formula & space group & case & theory & remark & top optical phonon [cm-1] & measured \\
\hline
Y₂Mn₂CoRuGe₄ & C222 & - & r²SCAN & without LO-TO splitting & 287 & - \\
ZnTe & - & - & HSE06 & without LO-TO splitting & 174 & highest zone-centre phonon = 177 cm⁻¹ (zinc blende, single crystal, 300 K, off-resonance Raman) \\
CrAu₄ & I4/m & - & r²SCAN & without LO-TO splitting & 176 & - \\
In₂WBr₆ & Fm-3m & - & BEEF-vdW & without LO-TO splitting & 204 & - \\
Zr₃Bi₂Sb & Cmcm & - & MACE-MPA-0 (machine-learned potential) & without LO-TO splitting & 160 & - \\
D022-Mn₃Ga & - & -1% uniaxial strain along [001] & r²SCAN & without LO-TO splitting & 257 & - \\
In₇PAs₅Sb & R3m & - & PET-OMat-S (machine-learned potential) & without LO-TO splitting & 284 & - \\
Zr₅Cu₂In & I4/mmm & - & PET-OMat-S (machine-learned potential) & without LO-TO splitting & 201 & - \\